Computed values

We ran PBEsol+DMFT on cubic Co6BSn2 [Fm-3m, #225] and found that its electronic heat capacity coefficient γ is 39.258 mJ/(mol K²). We ran r2SCAN meta-GGA on glassy Ti37Zr27B20Si16 (remark: a learned potential made the glass) and found that its states at Fermi level is 0.75 per eV per atom and its bare Sommerfeld coefficient is 2.2 ×10⁻⁴ k_B/K per atom. We ran r2SCAN meta-GGA on tetragonal LaMo2Si2C [P4/mmm, #123] and found that its lowest optical phonon at the zone centre (negative if imaginary) is 125.7 cm⁻¹, its mean linear thermal expansion coefficient at 300 K is 8.047 10⁻⁶/K, its mean Grüneisen parameter at 300 K is 1.890, its heat capacity at constant pressure at 300 K is 132.24 J/(mol K) and its entropy at 298.15 K is 149.58 J/(mol K). We ran r2SCAN meta-GGA on Ti4C3 [C2/m] and found that its energy above hull is 116 meV/atom, its cohesive energy is 6.77 eV/atom, its states at Fermi level is 0.37 per eV per atom, its unenhanced Sommerfeld coefficient is 6.09 mJ/(mol K²) and its density is 4.68 g/cm³. We ran r2SCAN meta-GGA on ZnBeS2 [I-42d] and found that its vibrational entropy (50 K) is 5.6 J/(mol K), its vibrational entropy (100 K) is 22.0 J/(mol K), its vibrational entropy (200 K) is 57.6 J/(mol K), its vibrational entropy (298 K) is 87.6 J/(mol K), its vibrational entropy (600 K) is 150.0 J/(mol K) and its vibrational entropy (1000 K) is 199.2 J/(mol K). When EuCu(SeO3)2 [C2/c] is calculated with r2SCAN meta-GGA, the energy above hull is 0.0 meV/atom, the cohesive energy is 4.28 eV/atom, the states at Fermi level is 0.67 per eV per atom, the unenhanced Sommerfeld coefficient is 15.9 mJ/(mol K²) and the density is 5.26 g/cm³. When orthorhombic Fe6Ni5Rh [Cmmm, #65] is calculated with r2SCAN meta-GGA, the energy above hull is 35 meV/atom, the cohesive energy is 4.82 eV/atom, the states at Fermi level is 0.70 per eV per atom, the unenhanced Sommerfeld coefficient is 19.8 mJ/(mol K²) and the density is 8.78 g/cm³. When monoclinic La4PTeS2 [P2/m, #10] is calculated with r2SCAN+rVV10, the energy above hull is 43 meV/atom, the cohesive energy is 5.79 eV/atom, the states at Fermi level is 0.44 per eV per atom, the unenhanced Sommerfeld coefficient is 8.24 mJ/(mol K²), the density is 5.79 g/cm³ and the formation energy with spin-orbit coupling is -2.147 eV/atom. We ran r2SCAN meta-GGA on orthorhombic Ni2GeSi [Pmc21, #26] and found that its vibrational entropy (50 K) is 5.6 J/(mol K), its vibrational entropy (100 K) is 26.4 J/(mol K), its vibrational entropy (200 K) is 72.0 J/(mol K), its vibrational entropy (298 K) is 106.0 J/(mol K), its vibrational entropy (600 K) is 172.0 J/(mol K) and its vibrational entropy (1000 K) is 222.4 J/(mol K). We ran r2SCAN meta-GGA on Ba6RhAu2 [Pnnm] and found that its energy above hull is 0.0 meV/atom, its cohesive energy is 3.20 eV/atom, its states at Fermi level is 0.56 per eV per atom, its unenhanced Sommerfeld coefficient is 11.97 mJ/(mol K²), its density is 5.21 g/cm³ and its formation energy with spin-orbit coupling is -0.472 eV/atom. When cubic MoCr [Pm-3m, #221] is calculated with r2SCAN meta-GGA, the energy above hull is 177 meV/atom, the cohesive energy is 4.38 eV/atom, the states at Fermi level is 0.51 per eV per atom, the unenhanced Sommerfeld coefficient is 2.42 mJ/(mol K²) and the density is 8.99 g/cm³. When monoclinic Cu2CdGeTe3Se [Cm, #8] is calculated with r2SCAN+rVV10, the isochoric heat capacity (50 K) is 85.6 J/(mol K), the isochoric heat capacity (100 K) is 148.0 J/(mol K), the isochoric heat capacity (200 K) is 183.2 J/(mol K), the isochoric heat capacity (298 K) is 192.0 J/(mol K), the isochoric heat capacity (600 K) is 197.6 J/(mol K) and the isochoric heat capacity (1000 K) is 199.2 J/(mol K). When tetragonal Sr2Pd3PtSi4 [P-4m2, #115] is calculated with r2SCAN meta-GGA, the energy above hull is 37 meV/atom, the cohesive energy is 4.81 eV/atom, the states at Fermi level is 0.43 per eV per atom, the unenhanced Sommerfeld coefficient is 10.1 mJ/(mol K²), the density is 7.20 g/cm³ and the formation energy with spin-orbit coupling is -0.780 eV/atom. We ran r2SCAN+rVV10 on monoclinic Ba5TeS4 [C2/m, #12] and found that its isochoric heat capacity (50 K) is 112 J/(mol K), its isochoric heat capacity (100 K) is 192 J/(mol K), its isochoric heat capacity (200 K) is 232 J/(mol K), its isochoric heat capacity (298 K) is 241 J/(mol K), its isochoric heat capacity (600 K) is 247 J/(mol K) and its isochoric heat capacity (1000 K) is 249 J/(mol K). We ran r2SCAN meta-GGA on cubic CuRh2Se4 [Fd-3m, #227] and found that its energy above hull is 0.0 meV/atom, its cohesive energy is 4.04 eV/atom, its states at Fermi level is 0.75 per eV per atom, its unenhanced Sommerfeld coefficient is 12.46 mJ/(mol K²) and its density is 7.11 g/cm³. When it is measured, the Sommerfeld coefficient is 21.07 mJ/(mol K²) (at up to 6 K, from the heat capacity, on a polycrystal). We ran r2SCAN meta-GGA on YSc3Pd2 [Pmc21] and found that its energy above hull is 17 meV/atom, its cohesive energy is 4.71 eV/atom, its states at Fermi level is 1.05 per eV per atom, its unenhanced Sommerfeld coefficient is 14.76 mJ/(mol K²) and its density is 5.57 g/cm³. When tetragonal ScTi2V [P4/mmm, #123] is calculated with r2SCAN meta-GGA, the energy above hull is 87 meV/atom, the cohesive energy is 4.44 eV/atom, the states at Fermi level is 0.80 per eV per atom, the unenhanced Sommerfeld coefficient is 7.52 mJ/(mol K²) and the density is 4.27 g/cm³. When tetragonal TbRu2P2 [I4/mmm, #139] is calculated with r2SCAN meta-GGA, the energy above hull is 0.0 meV/atom, the states at Fermi level is 0.37 per eV per atom, the unenhanced Sommerfeld coefficient is 4.40 mJ/(mol K²) and the density is 9.02 g/cm³. We ran r2SCAN meta-GGA on MnPtGa [P-6m2] and found that its energy above hull is 73 meV/atom, its cohesive energy is 4.50 eV/atom, its states at Fermi level is 0.37 per eV per atom, its unenhanced Sommerfeld coefficient is 2.61 mJ/(mol K²), its density is 11.6 g/cm³ and its formation energy with spin-orbit coupling is -0.570 eV/atom. When Fe5Co3 [P2/m] is calculated with r2SCAN meta-GGA, the energy above hull is 19 meV/atom, the cohesive energy is 4.85 eV/atom, the states at Fermi level is 0.37 per eV per atom, the unenhanced Sommerfeld coefficient is 6.88 mJ/(mol K²) and the density is 8.26 g/cm³. When rhombohedral Sr6Nb7O21 [R-3, #148] is calculated with r2SCAN meta-GGA, the energy above hull is 4 meV/atom, the cohesive energy is 6.52 eV/atom, the states at Fermi level is 0.22 per eV per atom, the unenhanced Sommerfeld coefficient is 18.0 mJ/(mol K²) and the density is 5.54 g/cm³. When hexagonal Eu2PdSi3 [P6/mmm, #191] is calculated with r2SCAN meta-GGA, the isochoric heat capacity (50 K) is 46.8 J/(mol K), the isochoric heat capacity (100 K) is 90.6 J/(mol K), the isochoric heat capacity (200 K) is 125.4 J/(mol K), the isochoric heat capacity (298 K) is 137.4 J/(mol K), the isochoric heat capacity (600 K) is 146.4 J/(mol K) and the isochoric heat capacity (1000 K) is 148.2 J/(mol K). We ran r2SCAN meta-GGA on beta-BaZn2As2 [I4/mmm] and found that its energy above hull is 28 meV/atom, its cohesive energy is 2.96 eV/atom, its states at Fermi level is 0.007 per eV per atom, its unenhanced Sommerfeld coefficient is 0.080 mJ/(mol K²) and its density is 6.02 g/cm³. When BaMnCuAs2 [I-4m2] is calculated with r2SCAN meta-GGA, the energy above hull is 4 meV/atom, the cohesive energy is 3.78 eV/atom, the states at Fermi level is 0.25 per eV per atom, the unenhanced Sommerfeld coefficient is 3.00 mJ/(mol K²) and the density is 6.09 g/cm³. When trigonal Rh2AgB [P-3m1, #164] is calculated with r2SCAN meta-GGA, the energy above hull is 63 meV/atom, the cohesive energy is 5.16 eV/atom, the states at Fermi level is 0.45 per eV per atom, the unenhanced Sommerfeld coefficient is 4.24 mJ/(mol K²) and the density is 10.19 g/cm³. When monoclinic Tl2MnNpTe4 [P2/m, #10] is calculated with r2SCAN+rVV10, the energy above hull is 51 meV/atom, the cohesive energy is 3.57 eV/atom, the states at Fermi level is 0.15 per eV per atom, the unenhanced Sommerfeld coefficient is 2.88 mJ/(mol K²), the density is 7.76 g/cm³ and the formation energy with spin-orbit coupling is -0.640 eV/atom. We ran r2SCAN meta-GGA on ZrVMn [Imma] and found that its energy above hull is 0.0 meV/atom, its cohesive energy is 4.69 eV/atom, its states at Fermi level is 0.49 per eV per atom, its unenhanced Sommerfeld coefficient is 3.48 mJ/(mol K²) and its density is 6.57 g/cm³. We ran r2SCAN meta-GGA on CrMnFe [P-3m1] and found that its energy above hull is 104 meV/atom, its cohesive energy is 3.69 eV/atom, its states at Fermi level is 0.97 per eV per atom, its unenhanced Sommerfeld coefficient is 6.84 mJ/(mol K²) and its density is 7.15 g/cm³. When trigonal Ca2SrO3 [P-3m1, #164] is calculated with PET-OMAD-S (machine-learned potential), the entropy at 298.15 K is 138.60 J/(mol K). We ran r2SCAN meta-GGA on orthorhombic La2Cu2Ga [Immm, #71] and found that its energy above hull is 48 meV/atom, its cohesive energy is 4.04 eV/atom, its states at Fermi level is 0.95 per eV per atom, its unenhanced Sommerfeld coefficient is 11.15 mJ/(mol K²) and its density is 7.18 g/cm³. We ran r2SCAN meta-GGA on orthorhombic Mo2IrPd [Pmm2, #25] and found that its energy above hull is 41 meV/atom, its cohesive energy is 5.78 eV/atom, its states at Fermi level is 0.63 per eV per atom, its unenhanced Sommerfeld coefficient is 5.96 mJ/(mol K²), its density is 13.74 g/cm³ and its formation energy with spin-orbit coupling is -0.159 eV/atom. We ran r2SCAN meta-GGA on BiGaSeO6 [P-31c] and found that its vibrational entropy (50 K) is 15.3 J/(mol K), its vibrational entropy (100 K) is 46.8 J/(mol K), its vibrational entropy (200 K) is 113.4 J/(mol K), its vibrational entropy (298 K) is 172.8 J/(mol K), its vibrational entropy (600 K) is 305.1 J/(mol K) and its vibrational entropy (1000 K) is 414.0 J/(mol K).